formula; space group; case; functional; remark; result; experiment
Al4Mn3; Immm, No. 71; -; revTPSS; -; "volumetric mass density 4.96 g/cm³; electronic DOS g(EF) 0.34 per eV per atom"; -
Cu2HgSeSiTe3; Cm, No. 8; N-for-Te substitution (NTe), 4b (0.13, 0.23, 0.76); r2SCAN+rVV10 with HSE06 band edges; -; "transition level ε(0/1-) measured from the VBM 0.02 eV; transition level ε(0/1-) measured down from the CBM 0.68 eV"; -
C6H6Au2N4Sn; C2/c; -; r2SCAN+rVV10; -; "Au 5d orbital occupancy per atom 9.5; mean energy of the filled gold 5d states measured from the valence band edge -3.18 eV; Sn 5s orbital occupancy per atom 1.0; mean energy of the filled tin 5s states measured from the valence band edge -7.19 eV; Sn 5p orbital occupancy per atom 1.3; mean energy of the filled tin 5p states measured from the valence band edge -4.84 eV"; -
tritin tetroxide; P2_1/c, No. 14; C-for-O substitution (CO), 4e (0.23, 0.68, 0.5); DD-RSH-CAM; -; "transition level ε(4+/2+) measured from the VBM 0.51 eV; transition level ε(4+/2+) measured down from the CBM 2.40 eV; transition level ε(2+/1+) measured from the VBM 0.74 eV; transition level ε(2+/1+) measured down from the CBM 2.17 eV; transition level ε(1-/2-) measured from the VBM 2.42 eV; transition level ε(1-/2-) measured down from the CBM 0.49 eV"; -
AlRbS2; Ama2, No. 40; (110) surface, slab thickness = 13.1 Å; DFT (r2SCAN); -; surface IP 5.5 eV; -
spinel tin nitride; #227; Nd substitutional on Sn, 8a site (0.12, 0.12, 0.12), in equilibrium with the host's decomposition products; r2SCAN with HSE06 band edges; -; "formation energy E_f of the defect with charge +1 for a Fermi level at the top of the valence band 2.58 eV; formation energy E_f of the defect with charge 0 for a Fermi level at the top of the valence band 2.49 eV; formation energy E_f of the defect with charge -1 for a Fermi level at the top of the valence band 2.56 eV"; -
NScZr4; C2/c, No. 15; -; DFT (r2SCAN); -; incompressibility 104 GPa; -
AsO6Sr3; Cmc2_1, No. 36; -; r2SCAN and HSE06; -; low-frequency dielectric constant 10; -
InSbSe3; Cmc2_1, No. 36; -; HSE06 + SOC; -; Sc (undoped, 900 K) -57 μV/K; -
Ag3S3Te; P2_1/m, No. 11; -; DFT (r2SCAN); -; "absorptive part of the interband relative permittivity at 0.5 eV 5.1; absorptive part of the interband relative permittivity at 0.75 eV 5.7; absorptive part of the interband relative permittivity at 1 eV 7.1; absorptive part of the interband relative permittivity at 1.25 eV 6.4; absorptive part of the interband relative permittivity at 1.5 eV 6.8; absorptive part of the interband relative permittivity at 2 eV 8.2"; -
CsAuF4; C2/m; Pt substituting for Au (site 2 of 2), 1 in 4; TASK; -; "total spin moment ms of the cell 1 μ_B; highest spin magnetic moment among all atomic sites 0.722 μ_B"; -
BCd3O7P; Pna2_1, No. 33; -; DFT (r2SCAN); -; "switching energy barrier ΔE (upper limit) 278 meV atom⁻¹; upper limit on the depth of the polar energy well 278 meV atom⁻¹; upper bound on the ideal switching field 112 MV/cm; total-energy difference E(nonpolar reference) − E(polar) 278 meV atom⁻¹"; -
In3Rh4Sc; R-3m, No. 166; -; r2SCAN+SOC; doubtful: the average over energy may be far from the value at the Fermi level itself, and can even change the other way; electronic DOS in a window of about ±0.2 eV centered on the Fermi energy 0.480 states/eV per atom; -
Ti3O; P312; -; DFT (r2SCAN); -; "Ti root mean square displacement (1D RMSD) at 0 K 0.040 Å; O root mean square displacement (1D RMSD) at 0 K 0.052 Å"; -
BiHgSbS4; C2/m; -; r2SCAN+rVV10 shifted to the HSE06 gap; -; "zero-frequency electronic refractive index 3.16; electronic dielectric constant 9.99; real part of the complex refractive index at 589 nm 3.68; zero-frequency electronic birefringence Δn(0) 0.217; double refraction for 589 nm light 0.337; direct optical absorption onset E_onset at 1 μm⁻¹ 2.25 eV"; -
Heusler Co2HfSn; Fm-3m, No. 225; -; DFT-PBEsol; -; atomic volume 15 A^3/atom; volume = 15.03 Å³/atom (diffraction)
ordered In0.5Ga0.5S0.5Se0.5; R3m, No. 160; Cd-for-Ga substitution (CdGa) (next to 1 In and 3 Se), substitution level 1/8; HSE06+D3(BJ); -; "calculated maximum gap around the Fermi energy 0.976 eV; calculated ε(lowest unoccupied) − ε(highest occupied) 0.000 eV"; -
Hf(0001)/Na3As(0001) stack; -; -; r2SCAN+rVV10; -; "shortest interatomic distance across the interface 2.75 Å; dipole-induced potential shift at the interface 2.62 eV"; -
CdMn2O4; I41/amd; -; DFT (r2SCAN); -; "volumetric mass density 5.70 g/cm³; E_compound − E_competing phases -17 meV atom⁻¹; atomisation energy per atom 4.57 eV per atom"; -
Na2PbPd; C2/m, No. 12; -; DFT (r2SCAN); -; "spectral reflectance R(λ) at 450 nm 45 %; spectral reflectance R(λ) at 550 nm 44 %; spectral reflectance R(λ) at 633 nm 47 %; spectral reflectance R(λ) at 650 nm 49 %"; -
CCrNZr; R3m, No. 160; -; DFT-PBEsol; not the ground state; ΔHf -0.8 eV per atom; -
AsCsSe2; P2_1/c, No. 14; -; DFT (r2SCAN); -; incompressibility 12 GPa; -
BaAg2NiF6; P21/c; -; hybrid DFT (HSE06); -; "electronic dielectric constant 2.59; optical index n 1.61; birefringence δ 0.023; sub-gap reflectivity R 0.054; clamped-ion polarisability 12.6 Å³ per formula unit"; -
C10H16N6O4S; P-1; -; hybrid DFT (HSE06); -; calculated bandgap energy 5.0 eV; -